We ran DFT-r2SCAN on NaFe4Al8 in #139 and found that its V/N is 14.7 A^3/atom. We ran r2SCAN+rVV10 on NaNbV2O8 in #12 and found that its incompressibility is 44 GPa. When Li2ZnSiS4 in #82 is calculated with DFT-r2SCAN, the mass per unit volume is 2.53 g/cc, the ΔE vs. competing phases is -24 meV atom⁻¹ and the cohesive energy Ec is 3.81 eV atom⁻¹. When Hg3Ge3Si5O17 in P1 is calculated with DFT-r2SCAN, the E_f is -2.19 eV atom⁻¹. When MgHg2MnTe4 in #121 is calculated with r2SCAN+rVV10, the net magnetization is 0.00 μB per atom. We ran r2SCAN+rVV10, against HSE06's band edges on a H interstitial defect in Na3InCl6 in #163 and found that its donor level of interstitial hydrogen below the conduction-band minimum is 1.61 eV, its energy of the defect's acceptor level (E_VBM = 0) is 3.77 eV and its deepest defect level measured from the nearest band edge is 1.61 eV. When BaCd2As2 in #139 is calculated with DFT-r2SCAN, the E_f is -0.74 eV atom⁻¹. When CoV2O4 in I41/amd (double counting: fixed, kelvin: 600) is calculated with PBEsol+DMFT at 600 K with a fixed double counting, paramagnetic, the gap in the paramagnetic DMFT spectral function is 0.3 eV, the largest persistent on-site moment along one axis in the paramagnetic DMFT solution is 2.8 μ_B and the maximum instantaneous local moment along a single axis (DMFT) is 2.81 μ_B. When chalcopyrite MgSiAs2 is calculated with r2SCAN+rVV10, the mass per unit volume is 3.62 g/cc and the cohesive energy Ec is 3.60 eV atom⁻¹. When rocksalt LiCl (under biaxial strain of +3% in the (110) plane, other dimensions fixed) is calculated with DFT (LDA), the strain energy is 8.254 meV atom⁻¹ and the mean in-plane stress (negative in compression) is 2.671 GPa. We ran DFT-PBE on L11 PtCu in #166 (remark: doubtful) and found that its density of electronic states g(E) within roughly 0.2 eV on either side of the Fermi level is 0.441 states/eV per atom. We ran DFT-HSE06 on ordered Mg0.5Zn0.5O in #141 and found that its calculated direct band gap is 4.89 eV. As measured, Mg0.5Zn0.5O (alloy, P63mc) has a band gap of 4.5 eV (film).